The first ionization energy of rubidium (Rb) is 403 kJ/mol.

The first ionization energy of krypton (Kr) is 1351 kJ/mol.